DFT results

Within r2SCAN+rVV10, Ba<sub>2</sub>HfTe<sub>2</sub>S<sub>2</sub> (space group I4/mmm, no. 139) is found to have a first-order pressure coefficient of the electronic gap of -59.3 meV/GPa, a computed volume deformation potential of the band gap a<sub>V</sub> of 3.00 eV, a computed direct-gap volume deformation potential a<sub>V</sub> of 3.00 eV and a bulk modulus of 50.6 GPa.

InGa<sub>3</sub>As<sub>4</sub> (space group P-43m, no. 215) was studied in r2SCAN+rVV10, where its first-order pressure coefficient of the electronic gap equals 93.6 meV/GPa, its computed volume deformation potential of the band gap a<sub>V</sub> equals -6.58 eV, its computed direct-gap volume deformation potential a<sub>V</sub> equals -6.58 eV and its bulk modulus equals 70.3 GPa.

When AgCrSe2 (R3m) is measured, the bulk modulus is 57.8 GPa (roughly, at room temperature, from ultrasonic speeds of sound). silver chromium diselenide (space group R3m, no. 160) was studied in r2SCAN meta-GGA, where its first-order pressure coefficient of the electronic gap equals 1.2 meV/GPa, its computed volume deformation potential of the band gap a<sub>V</sub> equals -0.08 eV, its computed direct-gap volume deformation potential a<sub>V</sub> equals -0.33 eV, its volume scaling exponent of the magnetic moment equals 0.55 and its bulk modulus equals 69.5 GPa.

CuInZrSe<sub>3</sub> (space group P2<sub>1</sub>/m, no. 11) was studied in r2SCAN meta-GGA, where its first-order pressure coefficient of the electronic gap equals -133 meV/GPa, its computed volume deformation potential of the band gap a<sub>V</sub> equals 4.59 eV, its computed direct-gap volume deformation potential a<sub>V</sub> equals 4.00 eV and its bulk modulus equals 34.4 GPa.